cubic Mo3Al (Pm-3m, #221), on the lattice of Mo3Ni by r²SCAN => density of states within about 0.2 eV of the Fermi level 0.678 states/eV per atom, mean Fermi velocity 5.059 10⁵ m/s
rock-salt ZrC (Fm-3m, #225), (001) slab, 11.8 Å film by r²SCAN (remark: doubtful: it includes the strain energy of another functional's geometry) => surface energy 1.72 J/m² [experimental value: ZrC (Fm-3m): mean surface energy 0.9 J/m²]
rhombohedral AuCrS2 (R-3m, #166), (11-20) slab, 3.6 Å film by GGA-PBE => surface energy 0.45 J/m²
monoclinic MgZnSi2O6 (P2/m, #10), 2 + 2 superlattice by revPBE (remark: doubtful: it relaxed to a cell whose proportions differ from the given one's by over 8%) => volume 9.8 Å³ per atom
trigonal Nb6C3Te5 (P31m, #157) by GGA-PBE => density 6.57 g/cm³, energy above competing phases 41 meV/atom, cohesive energy 6.04 eV/atom, states at Fermi level 0.25 per eV per atom
NaCl-type ScSe, +0.75% uniaxial strain along [110] by SevenNet-l3i5 (machine-learned potential) => volume 20.6 Å³ per atom [experimental value: unstrained ScSe (Fm-3m): volume 20.09 Å³/atom (diffraction)]
NbSb2 (C2/m) by GGA-PBEsol => volume 22.2 Å³ per atom [experimental value: volume 22.25 Å³/atom (130 K, diffraction)]
Ba5PHF8 (P4mm) by r2SCAN+rVV10 => density 4.87 g/cm³, energy above competing phases 9 meV/atom, cohesive energy 5.16 eV/atom
monoclinic NiBi2 (C2/m, #12) by GGA-PBEsol => energy of formation -0.07 eV per atom
tetragonal Cs2NaMnBr6 (I4/mmm, #139) by r2SCAN+U+rVV10 => energy of formation -1.58 eV per atom
rhombohedral Li6TlPo (R-3m, #166) by r²SCAN => net moment 0.00 μB per atom
MnU4N5 (Immm) by r²SCAN => density 12.97 g/cm³, energy above competing phases 32 meV/atom, cohesive energy 6.31 eV/atom, states at Fermi level 0.52 per eV per atom